Simulation summary

RbAs2Cl8 (C2/m) by hybrid DFT (HSE06) -> calculated bandgap 1.11 eV
alpha-lead(II) oxide (P4/nmm) by hybrid DFT (HSE06) -> calculated bandgap 1.89 eV [measured: band gap 1.94 eV (an indirect gap, at 300 K, by optical absorption, on a single crystal)]